{"compound": "Al6P2AsSb3", "space_group": "P3m1", "method": "optB88-vdW", "remark": "doubtful: the gap is so narrow that the bands may be inverted", "me* [m_0]": 0.24}
{"compound": "cubic Ba4BiTe3", "space_group": "No. 221", "method": "r2SCAN+rVV10", "total magnetic moment per atom [μ_B/atom]": 0.1}
{"compound": "hardystonite (Ca2ZnSi2O7)", "method": "DFT (r2SCAN)", "E_coh [eV atom⁻¹]": 5.90}
{"compound": "alpha-MoB2", "space_group": "No. 191", "method": "SevenNet-0 (machine-learned potential)", "B0 [GPa]": 313, "experiment": "bulk modulus 317 GPa (powder, synchrotron XRD in a diamond anvil cell to 32.1 GPa)"}
{"compound": "rhombohedral ordered Hg0.2Zn0.8S0.8Se0.2", "space_group": "No. 160", "method": "PET-OMAD-S (machine-learned potential)", "GH [GPa]": 24.89, "Young's modulus (Voigt–Reuss–Hill average) [GPa]": 66.53, "C11 [GPa]": 102.0, "C12 [GPa]": 50.45, "C13 [GPa]": 43.64, "C33 [GPa]": 134.1}
{"compound": "CaHAsO4", "space_group": "P2/c", "method": "r2SCAN + SOC", "r2SCAN Eg w/ SOC [eV]": 4.39}
{"compound": "1L-WS2/Al(100)", "method": "r2SCAN+rVV10", "energy per unit area to separate the interface into unrelaxed slabs [J m-2]": 0.379, "interfacial spacing [Å]": 3.213, "contact work function [eV]": 4.378, "change in vacuum level upon adsorption of the 2D material [eV]": 0.112}
{"compound": "rhombohedral Cr2O3(01-12) deposited on tetragonal ZnGa2S4(100)", "method": "r2SCAN+rVV10 with HSE06 band edges", "barrier height for holes going from Cr2O3 to ZnGa2S4 [eV]": 1.34, "barrier height for electrons going from ZnGa2S4 to Cr2O3 [eV]": 2.31}
{"compound": "triclinic C15H16AgN3O3S", "space_group": "No. 2", "system": "(1 0 0) slab, top layer H (out of CH3S), then half a plane of H, C, half a plane of H, CH2S (out of CH3S) and C", "method": "r2SCAN+rVV10", "outward displacement of the outermost H atoms relative to the slab centre [Å]": 0.05}
{"compound": "tetragonal Ag2ZnO4", "space_group": "No. 88", "system": "n-type conduction", "method": "HSE06 + SOC", "thermopower S with 1e+18 carriers/cm³ at 600 K [uV/K]": -815, "thermopower S with 1e+19 carriers/cm³ at 600 K [uV/K]": -616, "thermopower S with 1e+20 carriers/cm³ at 600 K [uV/K]": -418, "thermopower S with 1e+21 carriers/cm³ at 600 K [uV/K]": -214}
{"compound": "rhombohedral Cs2HI", "space_group": "No. 166", "method": "hybrid DFT (HSE06)", "calculated band gap Eg [eV]": 4.0}
{"compound": "delafossite CuCoO2", "space_group": "No. 166", "system": "T = 300 K", "method": "r2SCAN+U", "κ_lat (a axis) [W/m·K]": 120, "lattice thermal conductivity κl in the b direction [W/m·K]": 120, "κL,c [W/m·K]": 120}
{"compound": "monoclinic MgZrSi2O7", "space_group": "No. 5", "method": "hybrid DFT (HSE06)", "ρ [g/cm³]": 3.732, "⟨dNN⟩ [Å]": 1.703, "lattice parameter a [Å]": 6.502, "unit-cell edge length b [Å]": 8.460, "unit cell dimension c [Å]": 4.718, "conventional-cell β [degrees]": 103.4}
{"compound": "triclinic Ba2YLuO5", "space_group": "No. 1", "method": "DFT-LDA", "remark": "doubtful: it includes the strain energy of another functional's geometry", "ΔHf [eV atom⁻¹]": -3.4}
{"compound": "AgSc(SeO4)2", "space_group": "R-3", "method": "DFT (r2SCAN)", "ΔHf [eV atom⁻¹]": -1.3}
{"compound": "rhombohedral YScIn2N4", "space_group": "No. 166", "system": "at 5 GPa", "method": "DFT (PBEsol)", "lattice parameter a [Å]": 3.300, "unit cell dimension c [Å]": 31.21, "ρ [g/cm³]": 7.100, "⟨dNN⟩ [Å]": 2.295, "shortest center-to-vertex distance in the N coordination polyhedron [Å]": 2.250, "distance from nitrogen to the furthest atom in its first coordination sphere [Å]": 2.337}